First-principles data

Task: estimate the DFT-r2SCAN result for Ni3Ru2Pt4 (C2/m).
Answer: avg. Bader vol. (Ni) 10.1 Å³, avg. Bader vol. (Ru) 13.5 Å³ and avg. Bader vol. (Pt) 16.0 Å³

Q: What does r2SCAN+U give for Ba2NpPuO6 (C2/m)?
A: The nearest-neighbour Np–O distance is 2.24 angstrom, the nearest-neighbour Pu–O distance is 2.24 angstrom and the nearest-neighbour Ba–O distance is 2.70 angstrom.

Q: What does DFT-r2SCAN give for Hf2TlC (P63/mmc)?
A: The main component V_zz of the EFG tensor at Hf is 11.1 ×10²¹ V/m², the asymmetry parameter of the electric field gradient at Hf is 0.00, the magnitude of e²qQ/h at the Hf site is 906 MHz, the highest zero-field quadrupole resonance frequency of the Hf nuclei is 194 MHz, the main component V_zz of the EFG tensor at Tl is -63.6 ×10²¹ V/m² and the asymmetry parameter of the electric field gradient at Tl is 0.00.

Q: What does DFT-r2SCAN give for indium(II) sulfide (InS) (Pnnm)?
A: The atomic volume is 25.0 A^3/atom.
As measured, it has a volume of 23.29 Å³/atom (diffraction).